Simulation summary

| formula | symmetry | functional | result | expt. |
|---|---|---|---|---|
| Tl2BaTe2 | R-3m | r2SCAN+rVV10 | modulus of rigidity (G) 13.9 GPa; E 35.2 GPa; Poisson's ratio ν 0.27; crystal density 6.97 g/cm^3; bulk modulus under hydrostatic loading 24.7 GPa; Ranganathan–Ostoja-Starzewski anisotropy index 3.5 | - |
| Ni4AuGa3 | P4/mmm | r2SCAN | modulus of rigidity (G) 44.3 GPa; E 123 GPa; Poisson's ratio ν 0.39; crystal density 10.7 g/cm^3; bulk modulus under hydrostatic loading 178 GPa; Ranganathan–Ostoja-Starzewski anisotropy index 3.2 | - |
| Ti5Mn7 | P-3m1 | r2SCAN | modulus of rigidity (G) 69 GPa; E 151 GPa | - |
| SmIr2P2 | P4/nmm | r2SCAN | modulus of rigidity (G) 85.3 GPa; E 224 GPa; Poisson's ratio ν 0.31; crystal density 12.1 g/cm^3; bulk modulus under hydrostatic loading 199 GPa; Ranganathan–Ostoja-Starzewski anisotropy index 0.21 | - |
| ZnGeF6 | Fm-3m | r2SCAN | modulus of rigidity (G) 39 GPa; E 104 GPa | - |
| C2H6BaN8O4 | C2/c | r2SCAN+rVV10 | modulus of rigidity (G) 16.9 GPa; E 44.1 GPa; Poisson's ratio ν 0.31; crystal density 2.74 g/cm^3; bulk modulus under hydrostatic loading 35.9 GPa; Ranganathan–Ostoja-Starzewski anisotropy index 1.5 | - |
| Sc6WO12 | R-3 | r2SCAN | modulus of rigidity (G) 83.4 GPa; E 217 GPa; Poisson's ratio ν 0.30; crystal density 4.98 g/cm^3; bulk modulus under hydrostatic loading 181 GPa; Ranganathan–Ostoja-Starzewski anisotropy index 0.56 | - |
| Cu2SiSe3 | Cc | r2SCAN | modulus of rigidity (G) 31.7 GPa; E 82.9 GPa; Poisson's ratio ν 0.31; crystal density 5.25 g/cm^3; bulk modulus under hydrostatic loading 71.8 GPa; Ranganathan–Ostoja-Starzewski anisotropy index 0.73 | density 5.15 g/cm³ (β, monoclinic) |
| Pd2PtBi | Pmma | r2SCAN | modulus of rigidity (G) 29 GPa; E 81 GPa | - |
| Ga(IO3)3 | P6_3 | r2SCAN | modulus of rigidity (G) 20.4 GPa; E 51.7 GPa; Poisson's ratio ν 0.27; crystal density 5.15 g/cm^3; bulk modulus under hydrostatic loading 34.6 GPa; Ranganathan–Ostoja-Starzewski anisotropy index 1.4 | - |
| ordered SrIn0.75Al0.25 | Pmm2 | r2SCAN | modulus of rigidity (G) 19.4 GPa; E 47.6 GPa; Poisson's ratio ν 0.22; crystal density 4.30 g/cm^3; bulk modulus under hydrostatic loading 27.0 GPa; Ranganathan–Ostoja-Starzewski anisotropy index 1.3 | - |
| Ta6Mo5Mn | Immm | r2SCAN | modulus of rigidity (G) 88 GPa; E 231 GPa | - |
| Co2CuGa3 | P4/mmm | r2SCAN | modulus of rigidity (G) 66.6 GPa; E 176 GPa; Poisson's ratio ν 0.32; crystal density 8.90 g/cm^3; bulk modulus under hydrostatic loading 161 GPa; Ranganathan–Ostoja-Starzewski anisotropy index 1.1 | - |
| BaSrTh2Sc4Pt2Ge2N2 | P4/nmm | r2SCAN | modulus of rigidity (G) 40 GPa; E 101 GPa | - |
| K4PbO4 | P-1 | r2SCAN | modulus of rigidity (G) 14 GPa; E 37 GPa | - |
| Ba2Zn2As3 | C2/m | r2SCAN+rVV10 | modulus of rigidity (G) 33.5 GPa; E 82.5 GPa; Poisson's ratio ν 0.23; crystal density 5.71 g/cm^3; bulk modulus under hydrostatic loading 50.8 GPa; Ranganathan–Ostoja-Starzewski anisotropy index 0.23 | - |
| Nb3Al3N | Fd-3m | r2SCAN | modulus of rigidity (G) 130 GPa; E 320 GPa; Poisson's ratio ν 0.23; crystal density 6.19 g/cm^3; bulk modulus under hydrostatic loading 196 GPa; Ranganathan–Ostoja-Starzewski anisotropy index 0.04 | - |
| AgTaMo2S6 | Cmc2_1 | r2SCAN+rVV10 | modulus of rigidity (G) 27 GPa; E 73 GPa | - |
| Cu2SnSeS2 | Cmc2_1 | r2SCAN | modulus of rigidity (G) 27 GPa; E 73 GPa | - |
| K4Fe(P3O9)2·4H2O | P-1 | r2SCAN+U | modulus of rigidity (G) 15 GPa; E 38 GPa | - |
| Ca2Pd2Ge3 | Cmcm | r2SCAN | modulus of rigidity (G) 48.3 GPa; E 122 GPa; Poisson's ratio ν 0.27; crystal density 6.18 g/cm^3; bulk modulus under hydrostatic loading 86.0 GPa; Ranganathan–Ostoja-Starzewski anisotropy index 0.23 | - |
| SrZnSn3 | I4mm | r2SCAN | modulus of rigidity (G) 9.1 GPa; E 25.8 GPa; Poisson's ratio ν 0.41; crystal density 6.09 g/cm^3; bulk modulus under hydrostatic loading 47.3 GPa; Ranganathan–Ostoja-Starzewski anisotropy index 6.3 | - |
| BaY2ReIrH12 | R3m | r2SCAN | modulus of rigidity (G) 20 GPa; E 55 GPa | - |
| ordered Hf0.5Ti0.5O2 | P2/c | r2SCAN | modulus of rigidity (G) 85.6 GPa; E 225 GPa; Poisson's ratio ν 0.31; crystal density 7.67 g/cm^3; bulk modulus under hydrostatic loading 177 GPa; Ranganathan–Ostoja-Starzewski anisotropy index 1.3 | Hf0.5Ti0.5O2 (Pbcn): density 7.21 g/cm³; Hf0.5Ti0.5O2 (columbite-type (alpha-PbO2), disordered cations, Pbcn): bulk modulus 147 GPa (ceramic, 300 K, high-pressure x-ray diffraction) |
| Mg8B5N10I | Imma | r2SCAN | modulus of rigidity (G) 27.1 GPa; E 73.1 GPa; Poisson's ratio ν 0.35; crystal density 2.42 g/cm^3; bulk modulus under hydrostatic loading 77.9 GPa; Ranganathan–Ostoja-Starzewski anisotropy index 1.7 | - |
| Sr2Ga | C2/m | r2SCAN+rVV10 | modulus of rigidity (G) 12.7 GPa; E 31.5 GPa; Poisson's ratio ν 0.24; crystal density 3.44 g/cm^3; bulk modulus under hydrostatic loading 19.8 GPa; Ranganathan–Ostoja-Starzewski anisotropy index 0.62 | - |
| La3Al2I4 | P21/m | r2SCAN | modulus of rigidity (G) 10 GPa; E 24 GPa | - |
| Ruddlesden-Popper SrSm2Al2O7 | - | r2SCAN | modulus of rigidity (G) 114 GPa; E 285 GPa | shear modulus 109.1 GPa (polycrystal, sound velocity), Young's modulus 252.3 GPa (polycrystal, 94.8% dense, sound velocity) |
| DyAu2In | Fm-3m | r2SCAN | modulus of rigidity (G) 24.1 GPa; E 67.2 GPa; Poisson's ratio ν 0.39; crystal density 13.4 g/cm^3; bulk modulus under hydrostatic loading 104 GPa; Ranganathan–Ostoja-Starzewski anisotropy index 1.3 | - |
| KSmSe2 | R-3m | r2SCAN+rVV10 | modulus of rigidity (G) 26.2 GPa; E 64.7 GPa; Poisson's ratio ν 0.23; crystal density 4.87 g/cm^3; bulk modulus under hydrostatic loading 40.2 GPa; Ranganathan–Ostoja-Starzewski anisotropy index 0.66 | - |
| La3Pd5Si | Imma | r2SCAN+rVV10 | modulus of rigidity (G) 27 GPa; E 75 GPa | - |
| TiVIn2 | P4/mmm | r2SCAN | modulus of rigidity (G) 51.2 GPa; E 130 GPa; Poisson's ratio ν 0.27; crystal density 7.24 g/cm^3; bulk modulus under hydrostatic loading 91.9 GPa; Ranganathan–Ostoja-Starzewski anisotropy index 1.8 | - |